Laboratory data

compound, source, cell volume V
"VF3 (VF3 type, R-3c, hexagonal axes, 24 atoms per cell)", lab-measured, "310.2 Å³, or 12.92 Å³ per atom"
"TiMn2 (P63/mmc, 12 atoms per cell, diffraction)", lab-measured, "160.6 Å³, or 13.38 Å³ per atom"
"TlCuHfSe3 (Cmcm, 24 atoms per cell, single crystal, single-crystal X-ray diffraction)", lab-measured, "558.9 Å³, or 23.29 Å³ per atom"
"Cu3As (domeykite, I-43d, 64 atoms per cell)", lab-measured, "890.3 Å³, or 13.91 Å³ per atom"
"CoH4Cl2O2 (C2/m, Z = 2, 298 K, diffraction)", lab-measured, "220.2 Å³, or 12.24 Å³ per atom"
"CHON (Pna21, Z = 16, 293 K, diffraction)", lab-measured, "698.2 Å³, or 10.91 Å³ per atom"
"RbLiCrO4 (P31c, Z = 2, single crystal, 293 K, single-crystal X-ray diffraction)", lab-measured, "231.9 Å³, or 16.56 Å³ per atom"
"Ba2Co2Fe12O22 (Y-type hexaferrite, R-3m, hexagonal axes, Z = 3, ceramic, XRD Rietveld refinement)", lab-measured, "1299 Å³, or 11.40 Å³ per atom"
"Ba2Cu2Ni(SeO)2 (I4/mmm, 18 atoms per cell, powder XRD)", lab-measured, "328.9 Å³, or 18.27 Å³ per atom"
"BaMn2V2O8 (I41/acd, 104 atoms per cell, diffraction)", lab-measured, "1355 Å³, or 13.03 Å³ per atom"
"V12Al3C8 (P63/mcm, Z = 2, single crystal, single-crystal X-ray diffraction)", lab-measured, "515.3 Å³, or 11.20 Å³ per atom"
"CeCu2Si2 (ThCr2Si2 type, I4/mmm, Z = 2, powder, 300 K, X-ray diffraction)", lab-measured, "166.8 Å³, or 16.68 Å³ per atom"